Simulation summary

With r²SCAN, we obtain for amorphous Fe62Cr20B18 (remark: a learned potential made the glass) a density of 7.13 g/cm^3. With PET-OMat-S (machine-learned potential), we obtain for ScTiRu (space group Pmmm) a bulk elastic modulus of 106 GPa. Calculations on In2Te (space group P-3m1) with r²SCAN+rVV10 yield a density of states at the Fermi level with spin-orbit coupling of 0.32 per eV per atom. With r²SCAN, we obtain for BeS (space group R3m) a ν of the strongest IR band of 564 cm^-1, an intensity of the strongest infrared line of 727 km/mol, a combined IR intensity of all vibrational modes of 1152 km/mol and a highest polar LO phonon frequency of 674 cm^-1. With r²SCAN, we obtain for ScAu6In (space group C2/m) a mean Bader effective charge Q_B of Sc of 1.72 e, a mean Bader effective charge Q_B of Au of -0.44 e and a mean Bader effective charge Q_B of In of 0.89 e. With HSE, we obtain for γ-CsPbI3 (space group Pnma) a calculated smallest direct band-gap energy E_g,dir of 3.28 eV and a calculated band-gap energy (incl. SOC) of 2.53 eV. With r²SCAN+rVV10, we obtain for Fm-3m Pd(100) on I41/amd TiO2(112) a closest atomic contact across the interface of 2.04 Å and an interface dipole barrier of -0.435 eV. Calculations on Y2NiGa7 (space group P4mm) with r²SCAN yield a resistivity–mean free path product along the worst axis of 46.4 ×10⁻¹⁶ Ω m². With r²SCAN, we obtain for AgInGa6 (space group Pmm2) (remark: metallic, and in good metals electrons carry most of the heat) a K/μ of 3.39, a speed of sound (longitudinal) of 3.48 km s⁻¹, a transverse elastic wave velocity v_t of 1.60 km s⁻¹, a mean sound velocity v_m of 1.80 km s⁻¹, a Debye temperature θ_D of 201 K and a minimum lattice thermal conductivity κ_min of 0.52 W m⁻¹ K⁻¹. Calculations on Na4Cu3FeO8 (space group R-3m) with HSE yield a calculated energy band gap of 2.02 eV. With r²SCAN, we obtain for Be3(PO4)2·2H2O (space group C2/c) a ν of the strongest IR band of 3372 cm^-1, an intensity of the strongest infrared line of 2119 km/mol, a combined IR intensity of all vibrational modes of 16138 km/mol and a highest polar LO phonon frequency of 3685 cm^-1. In experiments on C2H6ClN5 (P212121), the volume is 11.10 Å³/atom (233 K, diffraction). With r²SCAN+rVV10, we obtain for C2H6ClN5 (space group P2_12_12_1) an atomic volume of 10.5 Å^3/atom. Calculations on ZnWO4 (space group P2/c) (+1% uniaxial strain along [010]) with GGA-PBEsol yield a calculated energy band gap of 2.81 eV. With r²SCAN, we obtain for CuGa2O4 (space group P4122) a K/μ of 2.54, a speed of sound (longitudinal) of 6.93 km s⁻¹, a transverse elastic wave velocity v_t of 3.52 km s⁻¹, a mean sound velocity v_m of 3.94 km s⁻¹, a Debye temperature θ_D of 541 K and a minimum lattice thermal conductivity κ_min of 1.6 W m⁻¹ K⁻¹. With r²SCAN+rVV10 shifted to the HSE06 gap, we obtain for TlZrS2Cl (space group P2_1/m) a calculated absorption onset energy minus bandgap of 0.38 eV, a direct absorption onset at α = 10 μm⁻¹ of 2.80 eV, an α_dir(589 nm) of 0.47 per μm and a η_max of an ideal 0.5 μm thick solar cell (direct transitions only) of 16.9 %. Calculations on Zr3PbO (space group Cmcm) with r²SCAN (remark: metallic, and in good metals electrons carry most of the heat) yield an electronic heat conductivity λ_e at room temperature by the Wiedemann–Franz–Lorenz law of 5.5 W m⁻¹ K⁻¹, a K/μ of 3.17, a speed of sound (longitudinal) of 4.68 km s⁻¹, a transverse elastic wave velocity v_t of 2.20 km s⁻¹, a mean sound velocity v_m of 2.48 km s⁻¹, a Debye temperature θ_D of 278 K and a minimum lattice thermal conductivity κ_min of 0.72 W m⁻¹ K⁻¹. Calculations on szomolnokite (FeSO4·H2O) with RPBE yield a spin moment per Fe atom of 3.39 Bohr magnetons. With r²SCAN, we obtain for CrFeSb (space group F-43m) an absolute local spin moment on Cr including SOC of 3.41 Bohr magnetons, an absolute local spin moment on Fe including SOC of 2.59 Bohr magnetons and a total spin magnetic moment with spin-orbit coupling of 1.08 μB per formula unit. Calculations on Mn6O7F5 (space group Cm) with r²SCAN+U and HSE06 (remark: signs depend on the cell's orientation) yield a d31 of 1.1 pC/N, a d32 of 0.0 pC/N, a d33 of 1.5 pC/N and a d35 of -3.3 pC/N. With HSE06 with r²SCAN's spin-orbit shift, we obtain for the 2D heterostructure CdPSe3/MoSi2N4 a calculated band gap of the bottom layer of 2.396 eV and a calculated band gap of the top layer of 2.368 eV. With GGA-PBEsol, we obtain for WNi4 (space group I4/m) (+1.2% uniaxial strain along [110]) a lowest zone-center optical phonon frequency (negative if imaginary) of 179.8 cm^-1. Calculations on Zr4RhGa (space group I422) with GGA-PBEsol yield a lowest zone-center optical phonon frequency (negative if imaginary) of 76.29 cm^-1, a ρ_ab (phonon-limited, 300 K) of 109.6 uOhm cm, a phonon-limited resistivity along the c axis at room temperature of 39.75 uOhm cm, an electron-phonon coupling strength λ of 0.586 and an electron mean free path at room temperature of 2.427 nm. With r²SCAN, we obtain for Ta2Nb5B4C4 (space group Immm) a formation energy of -0.76 eV/atom. With r²SCAN+rVV10, we obtain for P63/mmc Zr(0001) on Fd-3m Ge(100) a closest atomic contact across the interface of 2.67 Å and an interface dipole barrier of 0.0122 eV. With r²SCAN+U+rVV10, we obtain for MoBr3 (space group P6_3/mcm) a density-of-states mass of conduction electrons of 6.2 m₀, a conduction-band effective DOS at room temperature of 3.9e+20 cm⁻³, a splitting between the lowest CB and the next like-spin CB of 0.00 eV, a m_h of 3.6 m₀, a m_dh* of 4.9 m₀ and an effective DOS N_v (T = 300 K) of 2.8e+20 cm⁻³. Calculations on CePdGeH (space group P4/nmm) with r²SCAN yield an EFG tensor eigenvalue V_zz for Pd of 1.05 ×10²¹ V/m², an asymmetry parameter η of the Pd EFG tensor of 0.19, a Pd NQCC (absolute value) of 16.8 MHz, a highest nuclear quadrupole resonance frequency of palladium of 5.00 MHz, an EFG tensor eigenvalue V_zz for Ge of 4.63 ×10²¹ V/m² and an asymmetry parameter η of the Ge EFG tensor of 0.16. With r²SCAN with spin–orbit coupling, we obtain for FeNi14As (space group P4/mmm) a spin-only magnetisation of 0.81 T. Calculations on the CoAl(110)/NbB(111) (CrB type) interface with r²SCAN+rVV10 yield an ideal work of separation (W_sep) of 4.06 J m-2, a W_ad (capped at 2γ_metal) of 4.06 J m-2, a wetting angle θ of 59 deg and an interfacial distance of 1.68 Å. Calculations on Mn2Ge (space group P6_3/mmc) (+0.5% biaxial strain in the (0001) plane) with r²SCAN yield a lowest zone-center optical phonon frequency (negative if imaginary) of 116.8 cm^-1. Calculations on CaAc2H8 (space group Immm) with r²SCAN yield a distance between the nearest calcium and hydrogen atoms of 2.28 Å, a minimum H–H interatomic distance of 2.39 Å and a distance between the nearest actinium and hydrogen atoms of 2.50 Å. Calculations on MnFe14Ga (space group Cmmm) with r²SCAN yield an EFG tensor eigenvalue V_zz for Mn of 3.05 ×10²¹ V/m², an asymmetry parameter η of the Mn EFG tensor of 0.40, a Mn NQCC (absolute value) of 24.3 MHz, a highest nuclear quadrupole resonance frequency of manganese of 7.07 MHz, an EFG tensor eigenvalue V_zz for Ga of 1.02 ×10²¹ V/m² and an asymmetry parameter η of the Ga EFG tensor of 0.33. Measurements on EuTe (Fm-3m) find a bulk modulus of 40 GPa (high-pressure compression). Calculations on rocksalt EuTe with rev-vdW-DF2 yield a bulk elastic modulus of 37 GPa.